Computed values

With r2SCAN, we obtain for IrLi2Si3 (P6_3/mmc) a root-mean-square Fermi velocity of 0.63 ×10⁶ m/s, a density of states at the Fermi level for both spins of 0.25 per eV per atom, a λ of 0.53, a transport electron-phonon coupling constant of 0.54, a λtr-weighted median phonon energy of 24 meV and a ħω_ph at 50% of cumulative ρ(77 K) of 19 meV. In experiments on it, the electron–phonon coupling constant is 0.52 (polycrystal, by McMillan's formula, McMillan formula from Tc = 3.7 K and calorimetric Debye temperature).